Calculated properties

Calculations on 2H-SiGe (biaxial ε∥ = -1.6%, (0001) plane) with SevenNet-0 (machine-learned potential) yield a volume of 21.6 Å³ per atom.
With r2SCAN+U, we obtain for Na3Fe7O12 (space group C2/m, #12) a density of 4.49 g/cm³ and an energy above competing phases of 78 meV/atom.
With r2SCAN0, we obtain for LiMgF3 (space group C2/m, #12) a net moment of 0.00 μB per atom.
Calculations on MgPdF6 (space group P-1, #2) with r2SCAN+rVV10 yield a bulk modulus of 36 GPa.
Calculations on LiTa2O5(OH) (space group P1) with r2SCAN+rVV10 yield a volume of 10.5 Å³ per atom.
Calculations on tantalum digermanide (space group I4/mmm, #139) with r2SCAN meta-GGA yield a net moment of 0.00 μB per atom.
With r2SCAN+rVV10, we obtain for Nb2B2C (space group R-3m, #166) a calculated band gap of 0.00 eV.
With r2SCAN meta-GGA, we obtain for Pt3Al (space group Pm-3m) a mean absorption of a small sphere in water from 700 to 1350 nm of 3.5 μm² per μm³ and a mean absorption of a small sphere in water from 400 to 700 nm of 8.9 μm² per μm³.
Calculations on MgAlSiN3 (space group Cc, #9) with r2SCAN meta-GGA yield a volume of 10.5 Å³ per atom.
Calculations on KSbS2 (space group C2/c) with HSE06 hybrid DFT yield a net moment of 0.00 μB per atom.
With r2SCAN meta-GGA, we obtain for EuBi3 (space group Pm-3m, #221) an energy of formation of -0.51 eV per atom.
Calculations on iron vanadate (space group P3121, #152) with r2SCAN meta-GGA yield an energy of formation of -2.13 eV per atom. As measured, FeVO4 (P-1) has a formation enthalpy of -277.72 kcal/mol (298 K).
Calculations on rock-salt lead selenide (space group Fm-3m, #225) (biaxial ε∥ = -1.6%, (001) plane) with PET-MAD-S 1.6 (machine-learned potential) yield a lowest optical phonon at the zone centre (negative if imaginary) of 47.15 cm⁻¹.
Calculations on LuY2Tc (space group Pnma) with r2SCAN meta-GGA yield an energy of formation of -0.07 eV per atom.
With PET-MAD-S 1.6 (machine-learned potential), we obtain for CsCl-type RuTi a volume of 14.5 Å³ per atom. As measured, it has a volume of 14.47 Å³/atom (diffraction).
With r2SCAN+rVV10, we obtain for lead iodide (space group Pbcn, #60) a density of 5.80 g/cm³, an energy above competing phases of 41 meV/atom and a cohesive energy of 2.69 eV/atom. In the lab, PbI2 (2H, P-3m1) shows a density of 6.16 g/cm³. In the lab, PbI2 (P-3m1) shows a cohesive energy of 1.97 eV per atom.
Calculations on rock-salt zirconium carbide with r2SCAN meta-GGA yield a volume of 13.1 Å³ per atom. When ZrC (Fm-3m) is measured, the volume is 12.98 Å³/atom (298 K, diffraction).
Calculations on SrRh2As2 (space group P21/c, #14) with r2SCAN meta-GGA yield a net moment of 0.00 μB per atom.
Calculations on Rb2Be3TeSe3 (space group Cc, #9) with HSEsol yield a net moment of 0.00 μB per atom.
With r2SCAN meta-GGA, we obtain for LiGaF4 (space group P21/c, #14) a net moment of 0.00 μB per atom.
With r2SCAN meta-GGA, we obtain for Ra3Au2 (space group R-3, #148) an energy of formation of -0.59 eV per atom.
Calculations on TiMoN (space group P3m1) with RPBE yield a resistivity times mean free path, ρλ (in the basal plane) of 11.76 10⁻¹⁶ Ω m² and a resistivity times mean free path, ρλ (along c) of 10.74 10⁻¹⁶ Ω m².
With r2SCAN meta-GGA, we obtain for NbRh3 (space group Pm-3m) an energy of formation of -0.58 eV per atom.
Calculations on Ba2NH (space group P63/mmc) with r2SCAN+rVV10 yield a density of 5.33 g/cm³, an energy above competing phases of 7 meV/atom and a cohesive energy of 3.62 eV/atom.
Calculations on SbTe (space group P-3m1, #164) with r2SCAN meta-GGA yield a width of the hyperbolic range of photon energy of 0.00 eV, a chroma C* of 2, a lightness L* of 90, a redness a* of -1, a yellowness b* of -2 and a share of sunlight that a flat surface absorbs of 28 %.
With r2SCAN meta-GGA, we obtain for Nb2Re (space group P-3m1) (no spin) a density of 12.37 g/cm³, a cohesive energy of 7.05 eV/atom and a states at Fermi level of 0.48 per eV per atom.
Calculations on Mg2ThI6 (space group P3m1) with r2SCAN+rVV10 yield a volume of 35.1 Å³ per atom.
Calculations on lithium tetrahydroberyllate (space group Pna21, #33) with DFT (PBEsol) yield a volume of 8.8 Å³ per atom. Experimentally, Li2BeH4 (P21/c) has a volume of 8.76 Å³/atom (293 K, diffraction).
Calculations on Li2PtSn (space group P42/mmc) (no spin) with r2SCAN meta-GGA yield a volume of 15.8 Å³ per atom.
Calculations on Ni7B8 (space group Immm, #71) with DFT (PBE) yield a calculated band gap of 0.00 eV.
Calculations on MoRu3 (space group P-6m2) with DFT (PBEsol) yield a volume of 13.8 Å³ per atom.
With DD-r2SCANH with spin-orbit coupling, we obtain for BiTiSbO6 (space group P-31c, #163) an excess of the least direct gap over the band gap by DD-r2SCANH of 0.00 eV.